DFT results

When FeOBr (space group Pca21) is calculated with r2SCAN+U+rVV10, the V/N is 21.8 Å³ per atom.
When Ba(OH)2 (space group P212121) is calculated with DFT-PBE, the magnetic moment is 0.00 Bohr magnetons per atom.
We ran DFT-r2SCAN on cubic Fe9S8 (space group Fm-3m, no. 225) and found that its maximum local magnetic moment is 3.41 μB, its saturation magnetisation μ_0M_s is 0.00 T and its absolute spin polarisation at the Fermi level is 0.0 %.
We ran the RPA on the volume (on PBEsol's orbitals) on monoclinic Na5NpO6 (space group C2/m, no. 12) and found that its V0 (RPA) is 12.90 Å³ per atom. As measured, Na5NpO6 (C2/m) has a volume of 13.07 Å³/atom (298 K, diffraction).
We ran DFT-HSE06 on monoclinic BaLuF5 (space group C2/c, no. 15) and found that its calculated minimum direct band gap is 8.30 eV.
When rhombohedral K3Au3Sb2 (space group R-3m, no. 166) is calculated with DFT-HSE06, the ΔHf is -0.51 eV per atom.
We ran DFT-PBE on tetragonal cadmium telluride (CdTe) (space group P4/nmm, no. 129) and found that its D_calc is 5.56 g/cm^3 and its atomization energy per atom is 1.92 eV per atom. In experiments on CdTe (cubic, F-43m), the density is 5.86 g/cm³. In experiments on CdTe (zincblende, F-43m), the cohesive energy is 2.08 eV per atom.
When MgAgAs-type ScAuSn is calculated with DFT-PBEsol, the lowest optical phonon frequency at Γ (imaginary shown as negative) is 153.1 cm⁻¹, the average lattice thermal conductivity at 300 K is 11.26 W/m·K and the average lattice thermal conductivity of the isotopically pure crystal at 300 K is 11.37 W/m·K. Measurements on it find a thermal conductivity of 11 W/(m K) (polycrystal, 295 K, less the electrons' part, flash diffusivity with Dulong-Petit heat capacity).
When orthorhombic sodium ferrate (Na2FeO4) (space group Cmcm, no. 63) is calculated with DFT-PBE, the ΔHf is -1.39 eV per atom. In experiments on Na2FeO4 (phase not stated), the formation enthalpy is -251 kcal/mol.
We ran DFT-HSE06 on monoclinic lutetium tantalate (LuTaO4) (space group P2_1, no. 4) and found that its calculated minimum direct band gap is 4.93 eV.
We ran DFT-r2SCAN on monoclinic InPS4 (space group Pc, no. 7) and found that its optical permittivity ε_opt is 5.46.
When trigonal SbSeS (space group P3m1, no. 156) is calculated with DFT-r2SCAN, the magnetic moment is 0.00 Bohr magnetons per atom.
We ran DFT-PBE on KMgGeSe3 (space group Cm) and found that its V/N is 28.1 Å³ per atom.
When cubic MgPt2Al (space group Fm-3m, no. 225) is calculated with DFT-r2SCAN, the ΔHf is -0.97 eV per atom.
We ran r2SCAN+U on monoclinic Mn3ReO6 (space group P2_1/c, no. 14) and found that its D_calc is 6.73 g/cm^3 and its energy above the convex hull of competing phases is 27 meV per atom.
When chalcopyrite CuGaTe2 (space group I-42d) is calculated with DFT-PBEsol, the K0 is 56 GPa. Experimentally, it has a bulk modulus of 44 GPa (chalcopyrite).